Computed values

| Formula | Symmetry | Theory | Result | experiment |
|---|---|---|---|---|
| GaS | R-3m | r2SCAN+rVV10 | shear modulus 23 GPa; Young's modulus 57 GPa | - |
| RbK3Na2Al2H12 | P-4m2 | DFT-r2SCAN | shear modulus 24 GPa; Young's modulus 57 GPa | - |
| Zn5Co2O8 | Cm | r2SCAN+U | shear modulus 43 GPa; Young's modulus 117 GPa | - |
| Ta3Se4 | P6_3/m | DFT-r2SCAN | shear modulus 50.4 GPa; Young's modulus 126 GPa; Poisson ratio 0.25; density 9.38 g/cm³; hydrostatic bulk modulus 79.7 GPa; universal anisotropy index 0.53 | - |
| Ti3WMo2B4 | Amm2 | DFT-r2SCAN | shear modulus 198 GPa; Young's modulus 474 GPa; Poisson ratio 0.20; density 8.27 g/cm³; hydrostatic bulk modulus 259 GPa; universal anisotropy index 0.04 | - |
| SrMgCu4 | F-43m | DFT-r2SCAN | shear modulus 21.2 GPa; Young's modulus 58.1 GPa; Poisson ratio 0.37; density 6.13 g/cm³; hydrostatic bulk modulus 74.1 GPa; universal anisotropy index 0.01 | - |
| Ag3Ga4 | P-1 | DFT-r2SCAN | shear modulus 21.3 GPa; Young's modulus 58.2 GPa; Poisson ratio 0.37; density 8.17 g/cm³; hydrostatic bulk modulus 68.3 GPa; universal anisotropy index 2.1 | - |
| SrAl2Si2 | P63/mmc | DFT-r2SCAN | shear modulus 38.9 GPa; Young's modulus 96.9 GPa; Poisson ratio 0.24; density 2.90 g/cm³; hydrostatic bulk modulus 62.7 GPa; universal anisotropy index 0.23 | SrAl2Si2 (alpha, trigonal CaAl2Si2-type, P-3m1): bulk modulus = 64 GPa (powder, 300 K, high-pressure synchrotron XRPD) |
| Ba3Al3Ge2Si | P-62m | r2SCAN+rVV10 | shear modulus 41 GPa; Young's modulus 96 GPa | - |
| SiN | P63/mmc | DFT-r2SCAN | shear modulus 59 GPa; Young's modulus 142 GPa | - |
| Tl2Te | P-3m1 | r2SCAN+rVV10 | shear modulus 12 GPa; Young's modulus 31 GPa | - |
| Bi2Mg4O9 | P-3c1 | DFT-r2SCAN | shear modulus 76.7 GPa; Young's modulus 195 GPa; Poisson ratio 0.27; density 6.35 g/cm³; hydrostatic bulk modulus 140 GPa; universal anisotropy index 0.08 | - |
| LaCo2B2N | I4/mmm | DFT-r2SCAN | shear modulus 90.0 GPa; Young's modulus 236 GPa; Poisson ratio 0.31; density 7.34 g/cm³; hydrostatic bulk modulus 205 GPa; universal anisotropy index 0.45 | - |
| Zr3InN | Cmcm | r2SCAN+rVV10 | shear modulus 81 GPa; Young's modulus 204 GPa | - |
| V4InGaC2 | P-6m2 | DFT-r2SCAN | shear modulus 122 GPa; Young's modulus 298 GPa; Poisson ratio 0.22; density 6.84 g/cm³; hydrostatic bulk modulus 177 GPa; universal anisotropy index 0.06 | - |
| C2H12BI3N2 | P2_1/m | r2SCAN+rVV10 | shear modulus 4.4 GPa; Young's modulus 11.5 GPa; Poisson ratio 0.32; density 2.81 g/cm³; hydrostatic bulk modulus 10.4 GPa; universal anisotropy index 8.3 | - |
| SrCaCuO3 | Imm2 | DFT-r2SCAN | shear modulus 64.3 GPa; Young's modulus 163 GPa; Poisson ratio 0.26; density 4.92 g/cm³; hydrostatic bulk modulus 112 GPa; universal anisotropy index 0.51 | - |
| CaRuSi3 | I4mm | DFT-r2SCAN | shear modulus 29.0 GPa; Young's modulus 79.9 GPa; Poisson ratio 0.38; density 4.36 g/cm³; hydrostatic bulk modulus 109 GPa; universal anisotropy index 5.1 | - |
| β-La2WO6 | P2_12_12_1 | DFT-r2SCAN | shear modulus 47 GPa; Young's modulus 126 GPa | - |
| ZrIrPd2 | P4/mmm | DFT-r2SCAN | shear modulus 101 GPa; Young's modulus 263 GPa; Poisson ratio 0.30; density 13 g/cm³; hydrostatic bulk modulus 216 GPa; universal anisotropy index 0.27 | - |
| Sr2La2MgMnO8 | C2/m | r2SCAN+U | shear modulus 84.4 GPa; Young's modulus 211 GPa; Poisson ratio 0.25; density 5.91 g/cm³; hydrostatic bulk modulus 141 GPa; universal anisotropy index 0.03 | - |
| In3GaBi | P21/m | r2SCAN+rVV10 | shear modulus 7.1 GPa; Young's modulus 20.1 GPa; Poisson ratio 0.41; density 7.80 g/cm³; hydrostatic bulk modulus 38.3 GPa; universal anisotropy index 14 | - |
| Cu4Au5Zn4 | I4/m | DFT-r2SCAN | shear modulus 30.6 GPa; Young's modulus 85.5 GPa; Poisson ratio 0.39; density 13.1 g/cm³; hydrostatic bulk modulus 135 GPa; universal anisotropy index 1.7 | - |
| ordered WTe0.5Se1.5 | P3m1 | r2SCAN+rVV10 | shear modulus 37.2 GPa; Young's modulus 89.4 GPa; Poisson ratio 0.20; density 9.29 g/cm³; hydrostatic bulk modulus 39.0 GPa; universal anisotropy index 3.7 | - |